{"compound": "KSH", "space_group": "P21/m", "method": "r2SCAN+SOC", "r2SCAN gap with the coupling [eV]": 3.86}
{"compound": "BaVO2(PO4)", "space_group": "P21/c", "method": "r2SCAN+SOC", "r2SCAN gap with the coupling [eV]": 2.80}
{"compound": "LiSr4Si4N8F", "space_group": "P4nc", "method": "r2SCAN+SOC", "r2SCAN gap with the coupling [eV]": 2.74}
{"compound": "CePN3", "space_group": "Cmcm", "method": "r2SCAN+SOC", "r2SCAN gap with the coupling [eV]": 1.25}
{"compound": "RbNbO3", "space_group": "P4mm, No. 99", "method": "r2SCAN+SOC", "r2SCAN gap with the coupling [eV]": 2.10}
{"compound": "Ba3Ga2N4", "space_group": "Pnna, No. 52", "method": "r2SCAN+SOC", "r2SCAN gap with the coupling [eV]": 2.03}
{"compound": "C5H12ClNO2", "space_group": "P21, No. 4", "method": "r2SCAN+SOC", "r2SCAN gap with the coupling [eV]": 5.48}
{"compound": "Sr3BiN", "space_group": "P63/mmc, No. 194", "method": "r2SCAN+SOC", "r2SCAN gap with the coupling [eV]": 0.62, "lab value": "Sr3BiN (Pm-3m): optical gap 0.89 eV (at an unstated temperature, by diffuse reflectance, on a powder)"}
{"compound": "C6H6ClNO2S", "space_group": "Cc, No. 9", "method": "r2SCAN+SOC", "r2SCAN gap with the coupling [eV]": 4.24}
{"compound": "RbPbVO4", "space_group": "P21/m, No. 11", "method": "r2SCAN+SOC", "r2SCAN gap with the coupling [eV]": 3.62}
{"compound": "Ba4Sb4Se11", "space_group": "Pnnm, No. 58", "method": "r2SCAN+SOC", "r2SCAN gap with the coupling [eV]": 1.30}
{"compound": "SrCd2As2", "space_group": "P-3m1, No. 164", "method": "r2SCAN+SOC", "r2SCAN gap with the coupling [eV]": 0.63}
{"compound": "Na2BaCaCl6", "space_group": "R3, No. 146", "method": "r2SCAN+SOC", "r2SCAN gap with the coupling [eV]": 6.06}
{"compound": "C16H15NO4S", "space_group": "P-1", "method": "r2SCAN+SOC", "r2SCAN gap with the coupling [eV]": 3.18}
{"compound": "NaBa2AcSe4", "space_group": "P2/m, No. 10", "method": "r2SCAN+SOC", "r2SCAN gap with the coupling [eV]": 1.77}
{"compound": "Hg2Zn2O2(SeO4)2·H2O", "space_group": "Pbcm, No. 57", "method": "r2SCAN+SOC", "r2SCAN gap with the coupling [eV]": 2.17}
{"compound": "Y2O3", "space_group": "Pbca", "method": "r2SCAN+SOC", "r2SCAN gap with the coupling [eV]": 5.15, "lab value": "Y2O3 (Ia-3): band gap 5.7 eV"}